First-principles data

Measurements on ZnLiN (F-43m) at ambient pressure find a band gap of 1.91 eV (at an unstated temperature). Nowotny–Juza ZnLiN (at 10 GPa) was studied in HSE03, where its theoretical direct band gap equals 2.125 eV.

InBiTe₃ in R3m, no. 160 was studied in r²SCAN+rVV10 (remark: without LO-TO splitting), where its highest Γ-point phonon frequency equals 153 cm^-1.

Within DFT-PBEsol, RuAu in P-6m2 is found to have an elastic stiffness c13 of 180.0 GPa, an elastic stiffness c33 of 339.6 GPa, an elastic stiffness c44 of 55.00 GPa, a direction-averaged Drude plasma frequency of 6.482 eV, an intraband plasma frequency ωp (E ∥ ab) of 6.305 eV and a Drude plasma energy ħω_p along the c axis of 6.821 eV.

MgCdSe₂/In₂PAs (cation first, ε = +0.8% in In₂PAs) was studied in VASP (LAK) (remark: positive if it keeps its carrier in the second material), where its ΔEv equals 1.42 eV and its conduction band edge offset equals -0.0292 eV.

Within r²SCAN+rVV10, SrNiSi in Pnma is found to have a volumetric mass density of 4.46 g/cm3, an E_hull (compound itself excluded from the hull) of 18 meV atom⁻¹, a cohesive energy per atom of 4.43 eV/atom and a density of states at the Fermi level of 0.51 per eV per atom.

ThCaSi₃ in Cmmm, no. 65 was studied in r²SCAN+rVV10, where its formation energy per atom equals -0.5 eV/atom.

An atomically thin sheet of ReWNbS₆ in Cm, no. 8 (2 layers) was studied in PBE+D3(BJ), where its energy of cleavage equals 0.6 J m-2.

Within PET-OMAD-S (machine-learned potential), AlGa₂InP₄ in I4̄2m, no. 121 (remark: without LO-TO splitting) is found to have a highest Γ-point phonon frequency of 435 cm^-1.

When Ca4P2O (I4/mmm) is measured, a = 4.497 Å. anti-Ruddlesden-Popper Ca₄P₂O was studied in DFT-PBEsol, where its lattice parameter a equals 4.458 angstrom, its c-axis length equals 14.92 angstrom, its volumetric mass density equals 2.669 g/cm3, its average distance from each atom to its closest neighbor equals 2.507 angstrom and its P–neighbour distance averaged over the 9 closest atoms equals 3.078 angstrom.

MnKO₂ in Pmma, no. 51 was studied in r²SCAN+U+rVV10, where its theoretical Eg^dir equals 2.57 eV.

Experiment gives NiTe2 (melonite, P-3m1) a density of 7.58 g/cm³ (298 K, X-ray cell volume). Within DFT-r2SCAN, NiTe₂ in R3̄m, no. 166 is found to have a volumetric mass density of 7.09 g/cm3, an E_hull (compound itself excluded from the hull) of 14 meV atom⁻¹, a cohesive energy per atom of 3.28 eV/atom and a density of states at the Fermi level of 0.52 per eV per atom.

Within DFT-PBE, CuBiBaS₃ in P4/nmm, no. 129 is found to have a volumetric mass density of 5.73 g/cm3, an E_hull (compound itself excluded from the hull) of 50 meV atom⁻¹, a cohesive energy per atom of 3.74 eV/atom and a density of states at the Fermi level of 0.16 per eV per atom.

MnLi₄OF₄ in I4/mmm, no. 139 was studied in DFT-r2SCAN, where its largest site-resolved magnetic moment equals 4.05 Bohr magnetons, its volume magnetization μ0M equals 0.00 T and its energy by which FM order is favored over the best competing order equals -95 meV per magnetic atom.

Within r²SCAN+rVV10, from the optical spectrum, ThBiTe in P4/nmm, no. 129 is found to have a Drude plasma energy ħω_p of 4.36 eV.

Within DFT-HSE06, Na2CdGeO4 in Pmn21 is found to have a theoretical Eg^dir of 3.76 eV.

An atomically thin sheet of ordered HfTe₁.₅S₁.₅ in Pm, no. 6 (2 layers) was studied in PBE+D3(BJ) (remark: doubtful), where its energy of cleavage equals 0.3 J m-2.

Experimentally, AlP (cubic, F-43m) has a density of 2.4 g/cm³ (300 K). Experimentally, AlP (zincblende, F-43m) has a cohesive energy of 4.2 eV per atom. AlP in P4₂/mnm, no. 136 was studied in DFT-r2SCAN, where its volumetric mass density equals 2.24 g/cm3, its E_hull (compound itself excluded from the hull) equals 72 meV atom⁻¹ and its cohesive energy per atom equals 4.16 eV/atom.

RbCs₂Cl₃ in P3̄m1, no. 164 was studied in DFT-PBEsol, where its average volume per atom equals 32 Å3/atom.

Sr₂H₂ICl in P4mm, no. 99 was studied in DFT-r2SCAN, where its volumetric mass density equals 4.03 g/cm3, its E_hull (compound itself excluded from the hull) equals 17 meV atom⁻¹ and its cohesive energy per atom equals 3.38 eV/atom.

Pd3ThSe4 in Pm-3n was studied in DFT-r2SCAN, where its formation energy per atom equals -0.9 eV/atom.

Within DFT-HSE06, ThCuTlSe₃ in Cmcm, no. 63 is found to have a theoretical bandgap of 2.5 eV.

Within DFT-r2SCAN, ordered ZrSe₁.₅S₀.₅ in R3̄m, no. 166 is found to have a formation energy per atom of -1.6 eV/atom.

Ta₂Ba₃RaO₉ in P3̄c1, no. 165 was studied in r²SCAN+rVV10, where its volumetric mass density equals 7.60 g/cm3, its E_hull (compound itself excluded from the hull) equals 14 meV atom⁻¹ and its cohesive energy per atom equals 6.62 eV/atom.

ZnBN in R-3m was studied in r²SCAN+rVV10, where its formation energy per atom equals -0.9 eV/atom.

Within DFT-r2SCAN, VKO₂ in I4̄2d, no. 122 is found to have a largest site-resolved magnetic moment of 1.46 Bohr magnetons, a volume magnetization μ0M of 0.38 T, a Fermi-level spin polarization magnitude of 100 % and an energy by which FM order is favored over the best competing order of 16 meV per magnetic atom.

rock salt TiN in Fm3̄m, no. 225 (+2% biaxial strain in the (001) plane) was studied in DFT-PBE, where its softest optical mode frequency at q = 0 (negative if unstable) equals 442.7 cm^-1.

Within PET-OMAD-S (machine-learned potential), SrHBr in P4/nmm is found to have an elastic stiffness c44 of 25.75 GPa, a frequency of the highest optical mode at Γ in the computed cell of 928.0 cm^-1, a Poisson's ratio (Voigt–Reuss–Hill average) of 0.243, a longitudinal wave velocity of the polycrystalline aggregate of 3.821 km s⁻¹, a S-wave velocity of the polycrystalline material of 2.226 km s⁻¹ and a Debye characteristic temperature from elastic data of 267.3 K.

AlZn₄Sr in Cmmm, no. 65 was studied in DFT-r2SCAN, where its solar absorptance of a flat surface equals 32 %, its plasmonic quality factor −ε1/ε2 at 532 nm equals 0.55, its reflectance at 532 nm equals 69 %, its luminous transmittance in daylight (10 nm film) equals 13 % and its absolute reflectance anisotropy between polarizations at 532 nm equals 7 points.

Within DFT-PBE, FeHfNaH₆ in F4̄3m, no. 216 is found to have a volumetric mass density of 6.37 g/cm3, a cohesive energy per atom of 3.13 eV/atom and a density of states at the Fermi level of 0.23 per eV per atom.

Within DFT-r2SCAN, BiLiSCl₂ in Cmcm, no. 63 is found to have a volumetric mass density of 4.74 g/cm3, an E_hull (compound itself excluded from the hull) of 43 meV atom⁻¹ and a cohesive energy per atom of 3.14 eV/atom.

Within r²SCAN+D4, YAu2Cl7 in P1 (no spin) is found to have a theoretical Eg^dir of 1.05 eV.

Within DFT-PBE, CdBa₄Ge₆ in P6̄m2, no. 187 is found to have a transport spin polarization (negative if minority spins dominate) of 0.0 % and a ratio of the highest to the intermediate plasma energy ħω_p of 1.7.